{"formula": "LiCu2Al", "sg": "Fm-3m", "xc": "DFT (LDA)", "N(E) within ~0.2 eV of E_F [states/eV per atom]": 0.268, "average Fermi velocity [10⁵ m/s]": 11.18}
{"formula": "rock-salt CaTe", "sg": "Fm-3m", "xc": "DFT-PBE", "m_e* [m₀]": 0.33}
{"formula": "Sc4NiC2O", "sg": "Pmma, orthorhombic", "case": "no spin", "xc": "DFT (r2SCAN)", "ρ [g/cc]": 4.23, "E_coh [eV/atom]": 6.11, "Fermi-level density of states [per eV per atom]": 0.224}
{"formula": "LuBiV2O8", "sg": "I-4m2, tetragonal", "xc": "r²SCAN with spin-orbit coupling", "r²SCAN band gap including spin–orbit coupling [eV]": 2.85}
{"formula": "RbZnSb", "sg": "P4/nmm, tetragonal", "xc": "r²SCAN+rVV10", "ρ [g/cc]": 4.98, "ΔE vs. competing phases [meV per atom]": 50, "E_coh [eV/atom]": 2.21, "Fermi-level density of states [per eV per atom]": 0.14}
{"formula": "AlB2-type TiB2", "sg": "P6/mmm, hexagonal", "case": "at 5 GPa", "xc": "DFT (LDA)", "V/N [A^3/atom]": 8, "measured": "TiB2 (P6/mmm) at ambient pressure: volume 8.59 Å³/atom (diffraction)"}
{"formula": "HBO2", "sg": "R3, rhombohedral", "xc": "DFT (r2SCAN)", "high-frequency dielectric constant ε_∞ (r2SCAN)": 2.63}
{"formula": "BiGaSe3", "sg": "C2/m, monoclinic", "xc": "r²SCAN+rVV10", "formation energy per atom [eV/atom]": -0.5}
{"formula": "V3O5F", "sg": "Pc", "xc": "r²SCAN+U+rVV10", "V/N [A^3/atom]": 10}
{"formula": "Al2ScInN4", "sg": "P4mm, tetragonal", "xc": "DFT (r2SCAN)", "ρ [g/cc]": 5.402, "average nearest-neighbor distance [Å]": 2.010, "a-axis length [Å]": 3.108, "c lattice constant [Å]": 8.585, "average distance from the Al site to its 6 nearest neighbors [Å]": 2.127}
{"formula": "BaNd2ZnO5", "sg": "I4/mcm, tetragonal", "xc": "DFT (r2SCAN)", "remark": "4f moments left out", "magnetization M [μB per atom]": 0.0}
{"formula": "hexagonal close-packed Lu", "case": "at 1.5 GPa", "xc": "DFT-PBE", "theoretical energy band gap [eV]": 0.0, "measured": "Lu (P63/mmc) at ambient pressure: band gap 0 eV (a metal, no gap)"}
{"formula": "ZrHfCN", "sg": "P4/mmm, tetragonal", "xc": "DFT-PBEsol", "ρ [g/cc]": 10.19, "average nearest-neighbor distance [Å]": 2.289, "a-axis length [Å]": 3.244, "c lattice constant [Å]": 4.578, "average distance from the Zr site to its 6 nearest neighbors [Å]": 2.292}
{"formula": "HfSb2", "sg": "I4/mcm, tetragonal", "case": "element: Sb", "xc": "PBEsol, harmonic", "lowest non-acoustic phonon frequency at Γ using the PBEsol functional (negative values denote imaginary modes) [1/cm]": 57, "GGA-PBEsol frequency of the top Gamma-point phonon excluding the LO shift [1/cm]": 204, "lowest cell-doubling zone-boundary phonon frequency from PBEsol (imaginary frequencies given as negative) [1/cm]": 66, "most negative phonon frequency (PBEsol, 0 if no imaginary modes) [1/cm]": 0, "maximum phonon frequency (PBEsol) [1/cm]": 204, "average phonon frequency (PBEsol) [1/cm]": 124}
{"formula": "Sr3Zn5", "sg": "Fdd2, orthorhombic", "xc": "DFT (r2SCAN)", "magnetization M [μB per atom]": 0.0}
{"formula": "CsO", "sg": "Immm, orthorhombic", "case": "-1.2% biaxial strain in the (001) plane", "xc": "HSE06@PBE", "theoretical E_g^dir [eV]": 3.497}